* CClF3 (Cmc21), at 4 GPa: rVV10 lowest ω_opt(Γ) (< 0 if imaginary) 57.28 cm-1
* Cu5O2(PO4)2 (P-1): r²SCAN energy above the ground-state hull 6 meV atom⁻¹, cohesive energy 4.66 eV/atom, mass density 4.63 g/cm³
* PbTi2O6 (C2/m): r²SCAN mean Bader atomic volume of lead 14.2 Å^3, mean Bader atomic volume of titanium 6.9 Å^3, mean Bader atomic volume of oxygen 13.4 Å^3
* Cs3Sb2Br9 (P-3m1): GGA-PBEsol heat of formation -1.19 eV/atom
* In3AsS3 (Cm): HSEsol theoretical smallest valence-to-conduction band separation at the same k-point 1.26 eV, theoretical band gap including spin-orbit coupling 1.17 eV, mass density 4.48 g/cm³, decomposition energy ΔEd (compound minus competing phases) 60 meV atom⁻¹
* Ca2Bi2O2S3 (C2/m), hole transport: HSE06+SOC thermopower at 300 K for a doping level of 1e+18 cm⁻³ 486 μV/K, thermopower at 300 K for a doping level of 1e+19 cm⁻³ 291 μV/K, thermopower at 300 K for a doping level of 1e+20 cm⁻³ 118 μV/K, thermopower at 300 K for a doping level of 1e+21 cm⁻³ 41 μV/K
* Ba4Nb2WO12 (R3m), holes: HSE06+SOC (remark: The holes are so heavy that they may hop rather than move in bands, which the calculation assumes) thermopower at 900 K for a doping level of 1e+18 cm⁻³ 854 μV/K, thermopower at 900 K for a doping level of 1e+19 cm⁻³ 656 μV/K, thermopower at 900 K for a doping level of 1e+20 cm⁻³ 457 μV/K, thermopower at 900 K for a doping level of 1e+21 cm⁻³ 256 μV/K
* Fe2MoO6 (Cc): r2SCAN+U mass density 4.46 g/cm³, decomposition energy ΔEd (compound minus competing phases) 88 meV atom⁻¹
* LiPdGaF6 (P-31c), at 600 K: r²SCAN a-axis lattice thermal conductivity 2.9 W/m-K, lattice thermal conductivity along the b axis 2.9 W/m-K, κ_lat (c axis) 2.9 W/m-K
* Dy3SbO3 (C2/m): BSE on r2SCAN linear dichroism at the O 1s absorption edge 2.28 Mb, BSE core-exciton binding energy of the first O K-edge peak 0.3 eV
* InAlTe2S (Cm): PBEsol+D3 theoretical Eg 0.40 eV
* Nb5Pd4Si4 (I4/m): r²SCAN nearest-neighbour Pd–Si distance 2.36 Å, nearest-neighbour Nb–Si distance 2.63 Å
* ordered Mg0.8Cd0.2S (I-4m2), Al incorporated on the Mg sublattice, site 4e at 0 0 0.4, in the growth that favours it most: r2SCAN with HSE06 band edges defect formation energy ΔHD,q (q = +1, EF = EV) -2.32 eV, defect formation energy ΔHD,q (q = 0, EF = EV) 1.33 eV, defect formation energy ΔHD,q (q = -1, EF = EV) 5.58 eV
* Zn2SiO4 phase IV: r2SCAN+SOC Eg (r2SCAN+SOC) 3.35 eV [lab value: Zn2SiO4 (willemite, R-3): band gap = 5.4 eV]
* CsPdRu2O8 (C2/m): HSE06 theoretical Eg 1.12 eV
* Na3O(OH) (Ima2): r²SCAN nearest-neighbour O–H distance 0.97 Å, nearest-neighbour Na–O distance 2.27 Å
* Na3Ca2TaO6 (Fddd): r²SCAN average volume per atom 12.7 Å3/atom [lab value: volume = 12.81 Å³/atom (298 K, diffraction)]
* BaScSn (P4/nmm): GGA-PBEsol average volume per atom 32.8 Å3/atom
* Ca2PdAu (Cmmm): SevenNet-0 (machine-learned potential) average volume per atom 23.4 Å3/atom
* V3SI7 (Cm): r2SCAN+U+rVV10 total magnetic moment per atom 0.55 μ_B/atom
* Y7Ni2Te2 (Imm2): r²SCAN density of states at the Fermi level with spin-orbit coupling 0.67 per eV per atom
* P6/mmm NbAu2(11-20) on a P63/mmc Hf3Al3C5(0001) substrate: r2SCAN+rVV10 work of interfacial separation 3.63 J/m², d_min (film–substrate) 2.43 Å, contact potential difference V_CPD 1.67 eV
* SrIrIn2 (Cmcm): r²SCAN mean Sr on-site force constant 64 N/m, mean Ir on-site force constant 115 N/m, mean In on-site force constant 95 N/m
* SrZrN2 (I-42d): r²SCAN energy above the ground-state hull 79 meV atom⁻¹, cohesive energy 5.75 eV/atom, mass density 4.82 g/cm³